DFT results

Compound & Symmetry & Functional & Result & measured \\
\hline
YRhGa6 & P4/mmm & DFT-r2SCAN & distance to the convex hull 45 meV per atom; cohesive energy per atom 3.83 eV atom⁻¹; total DOS at the Fermi energy 0.28 per eV per atom; bare linear specific-heat coefficient γb 5.20 mJ/(mol K²); mass density 7.04 g/cc & - \\
GaCu2Mg & No. 225 & DFT-r2SCAN & distance to the convex hull 75 meV per atom; cohesive energy per atom 3.22 eV atom⁻¹; total DOS at the Fermi energy 0.20 per eV per atom; bare linear specific-heat coefficient γb 1.88 mJ/(mol K²); mass density 6.68 g/cc & - \\
Pd2MgY & No. 123 & DFT-r2SCAN & distance to the convex hull 38 meV per atom; cohesive energy per atom 4.29 eV atom⁻¹; total DOS at the Fermi energy 0.34 per eV per atom; bare linear specific-heat coefficient γb 3.24 mJ/(mol K²); mass density 7.23 g/cc & - \\
Rh5Cu2SiB2 & P4/mbm & DFT-r2SCAN & distance to the convex hull 28 meV per atom; cohesive energy per atom 5.59 eV atom⁻¹; total DOS at the Fermi energy 0.39 per eV per atom; bare linear specific-heat coefficient γb 9.1 mJ/(mol K²); mass density 9.69 g/cc & - \\
Y3GeSe2 & No. 164 & DFT-r2SCAN & distance to the convex hull 54 meV per atom; cohesive energy per atom 5.31 eV atom⁻¹; total DOS at the Fermi energy 0.28 per eV per atom; bare linear specific-heat coefficient γb 3.96 mJ/(mol K²); mass density 5.56 g/cc & - \\
SrSn2 & P63mc & DFT-r2SCAN & distance to the convex hull 0.0 meV per atom; cohesive energy per atom 3.38 eV atom⁻¹; total DOS at the Fermi energy 0.07 per eV per atom; bare linear specific-heat coefficient γb 0.51 mJ/(mol K²); mass density 5.31 g/cc; E_form (SOC) -0.605 eV atom⁻¹ & - \\
Sn6Au3Sr2 & No. 189 & DFT-r2SCAN & distance to the convex hull 77 meV per atom; cohesive energy per atom 3.45 eV atom⁻¹; total DOS at the Fermi energy 0.35 per eV per atom; bare linear specific-heat coefficient γb 9.1 mJ/(mol K²); mass density 8.25 g/cc; E_form (SOC) -0.420 eV atom⁻¹ & - \\
NiNbBiSe3 & No. 11 & DFT-r2SCAN & distance to the convex hull 90 meV per atom; cohesive energy per atom 4.05 eV atom⁻¹; total DOS at the Fermi energy 0.38 per eV per atom; bare linear specific-heat coefficient γb 5.40 mJ/(mol K²); mass density 6.79 g/cc; E_form (SOC) -0.568 eV atom⁻¹ & - \\
Ruddlesden-Popper Mo2Sr3O7 & - & DFT-r2SCAN & distance to the convex hull 0.0 meV per atom; cohesive energy per atom 5.75 eV atom⁻¹; total DOS at the Fermi energy 0.35 per eV per atom; bare linear specific-heat coefficient γb 10.0 mJ/(mol K²); mass density 5.79 g/cc & - \\
CuMn5P6O24 & No. 1 & r2SCAN+U & distance to the convex hull 68 meV per atom; total DOS at the Fermi energy 0.09 per eV per atom; bare linear specific-heat coefficient γb 7.6 mJ/(mol K²); mass density 3.53 g/cc & - \\
Bi4Eu3S9 & No. 62 & r2SCAN+rVV10 & distance to the convex hull 39 meV per atom; cohesive energy per atom 4.02 eV atom⁻¹; total DOS at the Fermi energy 0.61 per eV per atom; bare linear specific-heat coefficient γb 23.2 mJ/(mol K²); mass density 6.53 g/cc; E_form (SOC) -1.146 eV atom⁻¹ & - \\
Zn3Lu & No. 62 & DFT-r2SCAN & distance to the convex hull 0.0 meV per atom; cohesive energy per atom 2.56 eV atom⁻¹; total DOS at the Fermi energy 0.38 per eV per atom; bare linear specific-heat coefficient γb 3.60 mJ/(mol K²); mass density 8.98 g/cc & - \\
PtTm3 & No. 62 & DFT-r2SCAN & distance to the convex hull 8 meV per atom; total DOS at the Fermi energy 0.94 per eV per atom; bare linear specific-heat coefficient γb 8.88 mJ/(mol K²); mass density 11.23 g/cc; total magnetic moment without the 4f contribution 0.40 μB per formula unit; E_form (SOC) -0.821 eV atom⁻¹ & - \\
Sr2Pd2Si & Fdd2 & DFT-r2SCAN & distance to the convex hull 0.0 meV per atom; cohesive energy per atom 4.04 eV atom⁻¹; total DOS at the Fermi energy 0.12 per eV per atom; bare linear specific-heat coefficient γb 1.40 mJ/(mol K²); mass density 5.88 g/cc & - \\
neodymium phosphide (NdP) & No. 225 & DFT-r2SCAN & distance to the convex hull 0.0 meV per atom; total DOS at the Fermi energy 0.08 per eV per atom; bare linear specific-heat coefficient γb 0.38 mJ/(mol K²); mass density 5.65 g/cc & density 5.847 g/cm³ (X-ray) \\
YScSb2 & Pmmn & r2SCAN+rVV10 & distance to the convex hull 17 meV per atom; cohesive energy per atom 4.79 eV atom⁻¹; total DOS at the Fermi energy 0.14 per eV per atom; bare linear specific-heat coefficient γb 1.28 mJ/(mol K²); mass density 5.72 g/cc; E_form (SOC) -1.252 eV atom⁻¹ & - \\
Hf5ZrIn6 & Cmmm & DFT-r2SCAN & distance to the convex hull 0.0 meV per atom; cohesive energy per atom 4.61 eV atom⁻¹; total DOS at the Fermi energy 0.55 per eV per atom; bare linear specific-heat coefficient γb 15.7 mJ/(mol K²); mass density 10.8 g/cc; E_form (SOC) -0.290 eV atom⁻¹ & - \\
AlFeCo2 & No. 123 & DFT-r2SCAN & distance to the convex hull 31 meV per atom; cohesive energy per atom 4.79 eV atom⁻¹; total DOS at the Fermi energy 0.21 per eV per atom; bare linear specific-heat coefficient γb 1.96 mJ/(mol K²); mass density 7.33 g/cc & - \\
MnCoS4 & No. 14 & DFT-r2SCAN & distance to the convex hull 77 meV per atom; cohesive energy per atom 3.84 eV atom⁻¹; total DOS at the Fermi energy 0.24 per eV per atom; bare linear specific-heat coefficient γb 3.42 mJ/(mol K²); mass density 4.01 g/cc & - \\
Au5Bi6 & C2/m & r2SCAN+rVV10 & distance to the convex hull 50 meV per atom; cohesive energy per atom 3.08 eV atom⁻¹; total DOS at the Fermi energy 0.39 per eV per atom; bare linear specific-heat coefficient γb 10.0 mJ/(mol K²); mass density 13.45 g/cc; E_form (SOC) 0.085 eV atom⁻¹ & - \\
Ru3Co3MgP4 & No. 187 & DFT-r2SCAN & distance to the convex hull 19 meV per atom; cohesive energy per atom 4.96 eV atom⁻¹; total DOS at the Fermi energy 0.59 per eV per atom; bare linear specific-heat coefficient γb 15.4 mJ/(mol K²); mass density 7.63 g/cc & - \\
GaFe3Ti2 & No. 194 & DFT-r2SCAN & distance to the convex hull 0.0 meV per atom; cohesive energy per atom 4.68 eV atom⁻¹; total DOS at the Fermi energy 0.48 per eV per atom; bare linear specific-heat coefficient γb 6.72 mJ/(mol K²); mass density 6.84 g/cc & - \\
NiFe3V12 & No. 47 & DFT-r2SCAN & distance to the convex hull 5 meV per atom; cohesive energy per atom 4.77 eV atom⁻¹; total DOS at the Fermi energy 0.67 per eV per atom; bare linear specific-heat coefficient γb 25.3 mJ/(mol K²); mass density 6.96 g/cc & - \\
PdInSb & P42/mmc & DFT-r2SCAN & distance to the convex hull 41 meV per atom; cohesive energy per atom 3.41 eV atom⁻¹; total DOS at the Fermi energy 0.32 per eV per atom; bare linear specific-heat coefficient γb 2.28 mJ/(mol K²); mass density 8.35 g/cc; E_form (SOC) -0.390 eV atom⁻¹ & - \\
Co5Y12Sb & No. 71 & DFT-r2SCAN & distance to the convex hull 0.0 meV per atom; cohesive energy per atom 4.44 eV atom⁻¹; total DOS at the Fermi energy 0.54 per eV per atom; bare linear specific-heat coefficient γb 22.7 mJ/(mol K²); mass density 5.50 g/cc; E_form (SOC) -0.235 eV atom⁻¹ & - \\
Ir2Sc & No. 194 & DFT-r2SCAN & distance to the convex hull 0.0 meV per atom; cohesive energy per atom 6.94 eV atom⁻¹; total DOS at the Fermi energy 0.34 per eV per atom; bare linear specific-heat coefficient γb 2.40 mJ/(mol K²); mass density 14.39 g/cc; E_form (SOC) -0.857 eV atom⁻¹ & Ir2Sc (Fd-3m): formation enthalpy -198.9 kJ/mol (powder, direct synthesis calorimetry) \\
AlGa2SrGe & No. 44 & DFT-r2SCAN & distance to the convex hull 106 meV per atom; cohesive energy per atom 3.37 eV atom⁻¹; total DOS at the Fermi energy 0.31 per eV per atom; bare linear specific-heat coefficient γb 3.65 mJ/(mol K²); mass density 5.06 g/cc & - \\
Sn4PtIrBa2 & No. 38 & DFT-r2SCAN & distance to the convex hull 7 meV per atom; cohesive energy per atom 4.46 eV atom⁻¹; total DOS at the Fermi energy 0.41 per eV per atom; bare linear specific-heat coefficient γb 7.60 mJ/(mol K²); mass density 8.69 g/cc; E_form (SOC) -0.705 eV atom⁻¹ & - \\
PtFe3Sc2 & No. 194 & DFT-r2SCAN & distance to the convex hull 47 meV per atom; cohesive energy per atom 5.10 eV atom⁻¹; total DOS at the Fermi energy 0.61 per eV per atom; bare linear specific-heat coefficient γb 8.58 mJ/(mol K²); mass density 8.11 g/cc; E_form (SOC) -0.480 eV atom⁻¹ & - \\
Ba3In2Al2 & C2/m & DFT-r2SCAN & distance to the convex hull 43 meV per atom; cohesive energy per atom 3.00 eV atom⁻¹; total DOS at the Fermi energy 0.53 per eV per atom; bare linear specific-heat coefficient γb 8.75 mJ/(mol K²); mass density 4.50 g/cc & - \\
Cu4Pd2Sr3 & No. 12 & DFT-r2SCAN & distance to the convex hull 46 meV per atom; cohesive energy per atom 3.50 eV atom⁻¹; total DOS at the Fermi energy 0.37 per eV per atom; bare linear specific-heat coefficient γb 7.83 mJ/(mol K²); mass density 6.02 g/cc & - \\
BiGa4Pd15 & No. 123 & DFT-r2SCAN & distance to the convex hull 48 meV per atom; cohesive energy per atom 4.17 eV atom⁻¹; total DOS at the Fermi energy 0.66 per eV per atom; bare linear specific-heat coefficient γb 31.2 mJ/(mol K²); mass density 11.41 g/cc; E_form (SOC) -0.397 eV atom⁻¹ & - \\